First-principles data

ZnInAlS4 (I-4), -3% biaxial strain in the (100) plane / PET-OMat-S (machine-learned potential) / cell volume per atom 22.6 Å^3/atom
ZnSb2H4F16 (P-1) / r2SCAN+rVV10 / cell volume per atom 11.4 Å^3/atom
W2GaC (R3m) / r2SCAN / cell volume per atom 13.1 Å^3/atom
CoNi (Pmmn) / r2SCAN / cell volume per atom 10.6 Å^3/atom
WMnIrRh (I-4m2) / r2SCAN (remark: not the ground state) / cell volume per atom 14.3 Å^3/atom
silver aluminum telluride (I-42d), uniaxial strain ε = +0.8% along [110] / r2SCAN+SOC / cell volume per atom 30.8 Å^3/atom; vs observed: unstrained AgAlTe2 (I-42d): volume 29.31 Å³/atom (diffraction)
In4AlN2As3 (R3m) / HSE06 / cell volume per atom 21.6 Å^3/atom
Rb2ZrClBr5 (I4mm) / r2SCAN / cell volume per atom 34.0 Å^3/atom